First-principles data

C<sub>14</sub>H<sub>14</sub>N<sub>4</sub>O<sub>6</sub> (P-1), at 0.5 GPa by HSE06+D3 -> volume per atom 9 Å³/atom; vs measured: C14H14N4O6 (P-1) at ambient pressure: volume = 9.09 Å³/atom (100 K, diffraction)
ScNiZn (Cmcm) by r2SCAN+rVV10 -> formation energy per atom -0.5 eV per atom
Zn2Ni11O13 (Immm) by DFT-HSE06 -> net magnetic moment μ 0.0 μB per atom
LaY<sub>2</sub>Se<sub>3</sub> (Immm) by r2SCAN+rVV10 -> plasma frequency ω<sub>p</sub> 5.42 eV, rms Fermi velocity ⟨v_F²⟩^(1/2) 7.17 ×10⁵ m/s, product of resistivity and mean free path 12.8 ×10⁻¹⁶ Ω m², smallest intraband plasma frequency 5.04 eV, Drude plasma energy (maximum over directions) 5.81 eV, resistivity–mean free path product along the best axis 11.3 ×10⁻¹⁶ Ω m²
HfGa (I41/amd) by DFT-r2SCAN -> real relative permittivity (n² − k²) at 633 nm -0.07, imaginary part of the dielectric function at 633 nm 15
Rb<sub>3</sub>Ca<sub>2</sub>NpO<sub>6</sub> (C2/m) by DFT-r2SCAN -> energy above the ground-state hull 0.0 meV atom⁻¹, E<sub>coh</sub> per atom 5.00 eV per atom, theoretical density 5.41 g/cm3, SOC-corrected formation energy -2.699 eV per atom
V5W3Pd4 (I4mm), I4mm order with 67% unlike pairs by DFT-HSE06 -> electronic density of states near the Fermi level (within about 0.4 eV) 0.513 states/eV per atom
t-LiFeO<sub>2</sub> (Pna2<sub>1</sub>) by r2SCAN+U -> c<sub>V</sub>(298 K) 0.777 J g⁻¹ K⁻¹